We ran PBE on BeCa2Si3N6 in P1 and found that its cell volume per atom is 11.0 Å³/atom. When CuSrSi in P6_3/mmc is calculated with r2SCAN+rVV10, the cell volume per atom is 22.4 Å³/atom. We ran r2SCAN on ZnCuSr2Si2 in P-6m2 and found that its cell volume per atom is 23.3 Å³/atom. When delafossite CuScO2 in R-3m is calculated with LDA, the cell volume per atom is 12.2 Å³/atom. Measurements on it find a volume of 12.75 Å³/atom (diffraction).